formula	space group	system	method	remark	result	lab value
Mg2Cu	Fddd	-	DFT-r2SCAN	-	calculated E_gap 0.00 eV	band gap 0 eV (metallic, no gap)
EuOCl	R-3m	-	DFT-r2SCAN	the magnetic order is undecided	maximum local magnetic moment 5.97 μ_B; μ_0M 1.11 T; energy change from FM to the most stable non-FM ordering 0.1 meV per magnetic atom	-
SrCdGeTe4	P-42m	(100) surface, 21.0 Å film	PBEsol+D3	-	surface electron affinity 5.08 eV	-
CrCo2B4	Immm	-	DFT-PBE	-	net spin moment 0.00 μB per atom	-
In2Se3	R3m	-	DFT-r2SCAN	-	volume 28.3 Å^3/atom	volume 27.25 Å³/atom (diffraction)
Ba4BeHgAs4	C2/m	-	DFT-HSE06	-	calculated E_g^dir 1.23 eV	-
ordered Al0.5In0.5GaNAs	Pmm2	(1+1) SL	MACE-MPA-0 (machine-learned potential)	doubtful: it relaxed to a cell whose proportions differ from the given one's by over 8%	isotropic shear modulus μ (Hill approximation) 24.32 GPa; modulus of elasticity (Hill average) 66.32 GPa	-
TlSnSbSe3	C2/m	-	DFT-HSE06	-	calculated E_g^dir 0.71 eV	-
LuBi2O4Br	P4/mmm	on the lattice of LuBi2O4Cl	DFT-PBE	-	calculated direct band gap 1.521 eV	-
Li3BSe3	P63/m	-	DFT-PBE	-	enthalpy of formation -0.86 eV atom⁻¹	-
Ba4Sb5Br2	I4/mmm	-	DFT-r2SCAN	-	photon-energy span of the optically clear window above the lowest-lying plasmon mode 0.00 eV; hyperbolic bandwidth 2.10 eV; metric chroma (C*) 34; CIE L* 77; a* 2; color coordinate b* 34	-
InAuPdSn	P3m1	-	DFT-PBEsol	-	ab-plane ρ × λ 8.238 10⁻¹⁶ Ω m²; c-axis resistivity–mean free path product 13.36 10⁻¹⁶ Ω m²	-
Rh on 1-plane ZnS on Si(110)	-	-	DFT-PBEsol	-	separation work 2.16 J/m2; pinning factor S 0.17	-
BaSn(PO4)2	C2/m	-	r2SCAN+rVV10	-	volume 13.9 Å^3/atom	volume 14.13 Å³/atom (293 K, diffraction)
Nb2Si2C3	I4/mmm	-	DFT-PBEsol	-	second-order elastic constant C33 430.8 GPa; second-order elastic constant C44 66.60 GPa; VRH Poisson's ratio 0.293; longitudinal sound velocity v_l (polycrystalline) 7.777 km s⁻¹; transverse acoustic velocity v_T in polycrystalline form 4.210 km s⁻¹; Debye characteristic temperature from elastic data 625.8 K	-
HfNiIr2	P4/mmm	-	DFT-r2SCAN	-	calculated E_gap 0.00 eV	-
Pd3P2S8	P-3m1	sheet, 2 layers	PBE+D3(BJ)	-	cleavage energy E_cl 0.45 J/m2	-
CoCuGa2	Fm-3m	same cell size and shape as CoCuAl2	PET-OMat-S (machine-learned potential)	-	lowest zone-center optical phonon frequency (negative if imaginary) 137.5 cm^-1	-
K35F39	I4/mmm	-	r2SCAN+rVV10	-	theoretical density 2.59 g cm⁻³; energy relative to the most stable decomposition products 8 meV atom⁻¹; cohesion energy 3.72 eV atom⁻¹; density of states at the Fermi level 0.00 per eV per atom	-
double perovskite Ca3WO6	-	-	DFT-r2SCAN	-	enthalpy of formation -3.06 eV atom⁻¹	formation enthalpy -2930 kJ/mol (298 K, thermochemical tables)
Tl(CN)2	I41/a	-	DFT-r2SCAN	without LO-TO splitting	maximum zone-center phonon frequency (no LO-TO splitting) 2235 cm^-1	-
NiCuAl	I4mm	-	PET-OMat-S (machine-learned potential)	-	isotropic shear modulus μ (Hill approximation) 39.75 GPa; modulus of elasticity (Hill average) 109.5 GPa; second-order elastic constant C11 159.6 GPa; second-order elastic constant C12 154.5 GPa; second-order elastic constant C13 132.3 GPa; second-order elastic constant C33 182.6 GPa	-
CaCuAlSb2	P3m1	-	MACE-MPA-0 (machine-learned potential)	-	second-order elastic constant C44 13.03 GPa	-
Cs2InCuO2	C2/m	on the lattice of Cs2AgCuO2	DFT-PBEsol	-	Debye characteristic temperature from elastic data 112.5 K	-
ThMnSnN	P21/m	-	r2SCAN+rVV10	-	net spin moment 0.00 μB per atom	-
CoMnS2	I-42d	-	r2SCAN+rVV10	-	maximum local magnetic moment 4.03 μ_B; μ_0M 0.30 T; energy change from FM to the most stable non-FM ordering -266 meV per magnetic atom	-
CsZnFeTe3	Pmm2	-	r2SCAN+rVV10	-	theoretical density 5.37 g cm⁻³; energy relative to the most stable decomposition products 101 meV atom⁻¹; cohesion energy 3.01 eV atom⁻¹; density of states at the Fermi level 0.28 per eV per atom	-
BeZn4Se5	I-4m2	-	DFT-PBE	without LO-TO splitting	maximum zone-center phonon frequency (no LO-TO splitting) 489 cm^-1	-
Be2PI	Pna21	-	DFT-r2SCAN	-	enthalpy of formation -0.34 eV atom⁻¹	-
NaMg6Zn6	P6/mmm	-	DFT-r2SCAN	-	theoretical density 3.88 g cm⁻³; energy relative to the most stable decomposition products 45 meV atom⁻¹; cohesion energy 1.62 eV atom⁻¹; density of states at the Fermi level 0.33 per eV per atom	-
PbSiF6	R-3	(10-10) in-plane biaxial strain of +0.5%	DFT (LDA)	doubtful	directionally averaged hole effective mass (harmonic mean) 4.953 m_e	-
ordered Cs0.5Li0.5O	Cmme	-	r2SCAN+rVV10	-	enthalpy of formation -1.37 eV atom⁻¹	-